When Zn₅Y (space group P6/mmm, No. 191) is calculated with DFT (r2SCAN), the volume per atom is 17.1 Å^3/atom. Measurements on Zn5Y (P6/mmm) find a volume of 17.00 Å³/atom (diffraction).
When Al₅Co₄Fe (space group P4/mmm, No. 123) is calculated with PET-OMat-S (machine-learned potential), the ΔHf is -0.56 eV/atom.
When Sr₂GeO₂Te₂ (space group C2/m, No. 12) (under 6 GPa) is calculated with hybrid DFT (HSE06), the computed band-gap energy is 1.42 eV.
When Bi₂NiFeHf₂ (space group I4̄2d, No. 122) (at 300 kelvin) is calculated with DFT (r2SCAN), the κL along a in a single 100 nm grain is 9.6 W/m-K, the lattice contribution to the thermal conductivity along b within one grain of size 100 nm is 9.6 W/m-K and the c-axis lattice thermal conductivity of a single 100 nm grain is 9.3 W/m-K.
We ran DFT (r2SCAN) on the (100) surface of Mn2Ga5 (space group P4/mbm) (ending in half a plane of Ga over Ga and Mn) and found that its direction-averaged surface stress (tensile positive) is 1.1 N/m.
We ran DFT (r2SCAN) on a-CoTi (atomic ratio Co:Ti = 50:50) (remark: a learned potential made the glass) and found that its harmonic lattice specific heat CV at 100 K is 0.266 kJ/(kg K), its harmonic lattice specific heat CV at 150 K is 0.353 kJ/(kg K), its harmonic lattice specific heat CV at 200 K is 0.397 kJ/(kg K), its harmonic lattice specific heat CV at 250 K is 0.420 kJ/(kg K), its harmonic lattice specific heat CV at 300 K is 0.433 kJ/(kg K) and its harmonic lattice specific heat CV at 400 K is 0.448 kJ/(kg K).
When FeCuLaCaO₆ (space group Pc, No. 7) is calculated with r2SCAN+U, the resistivity–mean free path product along the worst axis is 33.1 ×10⁻¹⁶ Ω m² and the current spin polarisation P is 100 %.
When BiInS (space group Pnma) is calculated with r2SCAN+rVV10, the Bi 6s electron count per atom (filled states) is 1.8, the normalized first moment of the occupied Bi 6s projected density of states about the VBM is -10.19 eV, the Bi 6p electron count per atom (filled states) is 3.1, the normalized first moment of the occupied Bi 6p projected density of states about the VBM is -1.94 eV, the In 5s electron count per atom (filled states) is 1.1 and the normalized first moment of the occupied In 5s projected density of states about the VBM is -5.58 eV.
When Sn₂Ga (space group C2/m, No. 12) is calculated with DFT (r2SCAN), the Ga 4s PDOS at EF (states/eV/Ga atom) is 0.13, the Ga 4p PDOS at EF (states/eV/Ga atom) is 0.29, the Sn 5s PDOS at EF (states/eV/Sn atom) is 0.088 and the Sn 5p PDOS at EF (states/eV/Sn atom) is 0.41.
We ran DFT (r2SCAN) on Ti₈C₄Bi (space group C2/m, No. 12) and found that its free-carrier plasma frequency is 2.57 eV, its square root of the mean-square Fermi velocity is 2.67 ×10⁵ m/s, its ρ·λ is 21.7 ×10⁻¹⁶ Ω m², its minimum plasma frequency is 1.78 eV, its Drude plasma energy (maximum over directions) is 3.48 eV and its best-axis ρλ is 13.2 ×10⁻¹⁶ Ω m².
When Mg₂CaSb₂ (space group P3̄m1, No. 164) is calculated with r2SCAN+rVV10, the nearest-neighbour Mg–Sb distance is 2.84 Å and the nearest-neighbour Ca–Sb distance is 3.26 Å.
We ran r2SCAN, for the best-conducting or the mean polarisation on Mg2Ti2WN5 (space group P63/mmc) and found that its photon energy at which the imaginary part of the interband dielectric function reaches 1 (highest-conductivity polarization or polarization average) is 0.46 eV.
When AlMg₃La₄ (space group R3̄m, No. 166) is calculated with DFT (r2SCAN), the free-carrier plasma frequency is 2.45 eV, the square root of the mean-square Fermi velocity is 2.49 ×10⁵ m/s, the ρ·λ is 22.0 ×10⁻¹⁶ Ω m², the minimum plasma frequency is 2.23 eV, the Drude plasma energy (maximum over directions) is 2.56 eV and the best-axis ρλ is 20.4 ×10⁻¹⁶ Ω m².
We ran DFT (r2SCAN) on Sn₅Sc₂ (space group Pmmn, No. 59) and found that its 400–700 nm absorption cross section per volume of a sphere in water in the small-particle limit is 13 μm²/μm³ and its 700–1350 nm absorption cross section per volume of a sphere in water in the small-particle limit is 3.6 μm²/μm³.
We ran r2SCAN+rVV10 on In₅Mg₃Pd₄ (space group P4̄3m, No. 215) and found that its near-Fermi-level density of states (DOS, window half-width ≈ 0.4 eV) is 0.425 states/eV per atom.
When Sc₂Sr₂Sb₂S (space group I4/mmm, No. 139) is calculated with r2SCAN+rVV10, the K0 is 54 GPa.
We ran DFT (r2SCAN) on nickel (space group Fm3̄m, No. 225) and found that its magnetization M is 0.74 μ_B/atom. In the lab, it shows a saturation moment per atom of 0.6 μB (bulk).
We ran DFT (r2SCAN) on PtNa₂S₂ (space group Cmc2₁, No. 36) and found that its vibrational free energy at 50 K is 34 meV atom⁻¹, its vibrational free energy at 100 K is 30 meV atom⁻¹, its vibrational free energy at 200 K is 12 meV atom⁻¹, its vibrational free energy at 298 K is -16 meV atom⁻¹, its vibrational free energy at 600 K is -146 meV atom⁻¹ and its vibrational free energy at 1000 K is -377 meV atom⁻¹.
We ran DD-r2SCANH with spin-orbit coupling on HfZnN₂ (space group P3m1, No. 156) and found that its DD-r2SCANH minimum direct gap minus fundamental gap is 0.37 eV.
We ran DFT (r2SCAN) on Mn₂EuAs₂ (space group P3̄m1, No. 164) and found that its imaginary part of the interband dielectric function at 3 eV is 10 and its imaginary part of the interband dielectric function at 5 eV is 7.7.
We ran DFT (r2SCAN) on MnP-type iron arsenide (space group Pnma, No. 62) and found that its EFG Vzz (Fe) is -2.28 ×10²¹ V/m², its ηQ(Fe) is 0.85, its EFG Vzz (As) is -6.81 ×10²¹ V/m², its ηQ(As) is 0.24, its As quadrupolar coupling magnitude is 51.2 MHz and its maximum arsenic nuclear quadrupole resonance (NQR) frequency is 25.9 MHz.
We ran DFT (r2SCAN) on BiNdCa₂O₆ (space group R3, No. 146) and found that its nearest-neighbour Bi–O distance is 2.11 Å, its nearest-neighbour Nd–O distance is 2.29 Å and its nearest-neighbour Ca–O distance is 2.30 Å.
We ran DFT (r2SCAN) on AuAg₅F₈ (space group I4̄, No. 82) and found that its vibrational free energy at 50 K is 31 meV atom⁻¹, its vibrational free energy at 100 K is 25 meV atom⁻¹, its vibrational free energy at 298 K is -33 meV atom⁻¹, its vibrational free energy at 600 K is -180 meV atom⁻¹ and its vibrational free energy at 1000 K is -433 meV atom⁻¹.
When Bi₂InPd₇Sb₂ (space group C2/m, No. 12) is calculated with DFT (r2SCAN), the Sb 5p PDOS at EF (states/eV/Sb atom) is 0.53.